| formula | space group | case | measured | theory | calculated E$_{g}$ [eV] |
|---|---|---|---|---|---|
| CsInCl$_{3}$ | I4/m | on the r2SCAN+rVV10 structure | optical gap 3.0 eV (charge-ordered distorted double perovskite, 300 K, optical absorbance) | LC-ωPBE | 7.1 |